{"formula": "Hf2IrI2", "sg": "R-3m", "xc": "r2SCAN+rVV10", "mean atomic volume [Å^3/atom]": 27}
{"formula": "Zr2N2S", "sg": "P-3m1", "xc": "DFT-PBEsol", "calculated smallest valence-to-conduction band gap at the same k-point [eV]": 1.563}
{"formula": "alpha-B", "case": "at a pressure of 7.5 GPa", "xc": "DFT-PBEsol", "remark": "without LO-TO splitting", "ω_max(Γ) [cm⁻¹]": 1226}
{"formula": "orthorhombic LaTiO3", "sg": "Pnma", "xc": "DFT-PBE", "mean atomic volume [Å^3/atom]": 12, "lab value": "volume = 12.52 Å³/atom (diffraction)"}
{"formula": "Mg5TlGa2", "sg": "I4/mcm", "xc": "DFT-PBEsol", "average linear CTE at 300 K from full quasi-harmonic PBEsol calculations [ppm/°C]": 26.5, "fraction of the positive thermal expansion canceled by negative-Grüneisen modes at 300 K (PBEsol) [%]": 0.0, "adiabatic compression heating coefficient at 300 K calculated with PBEsol [K/GPa]": 11.0}
{"formula": "BN", "sg": "Fmm2", "case": "2D form, 2L", "xc": "rev-vdW-DF2", "cleaving energy [J/m²]": 0.4}
{"formula": "HfTe5", "sg": "Cmcm", "case": "2D form, 1L", "xc": "r2SCAN+D3(BJ)", "remark": "doubtful: the k-mesh, or the interpolation on it, may be too coarse", "cleaving energy [J/m²]": 0.3}
{"formula": "CdZn3Se4", "sg": "Cm", "xc": "HSE06@PBE", "calculated smallest valence-to-conduction band gap at the same k-point [eV]": 1.986, "lab value": "CdZn3Se4 (alloy, F-43m): band gap = 2.46 eV (film, 15 K, photoluminescence)"}
{"formula": "CsMgCo2O6", "sg": "P-1", "xc": "DFT-r2SCAN", "remark": "the magnetic order is undecided", "largest atom-resolved magnetic moment [μ_B]": 1.20, "magnetization [T]": 0.24, "FM stabilisation energy against the most favourable competing order [meV per magnetic atom]": 0.0}
{"formula": "KEuSnF6", "sg": "P-6", "xc": "r2SCAN+rVV10, calibrated", "IS (119Sn) [mm/s]": 4.39}
{"formula": "K2MnCrF6", "sg": "I4/mmm", "xc": "DFT-r2SCAN", "largest atom-resolved magnetic moment [μ_B]": 4.15, "magnetization [T]": 0.32, "FM stabilisation energy against the most favourable competing order [meV per magnetic atom]": -18}
{"formula": "ZnHgSe2", "sg": "P3m1", "xc": "MS2", "remark": "doubtful: the gap is so narrow that the bands may be crossed or inverted", "calculated energy band gap [eV]": 0.1}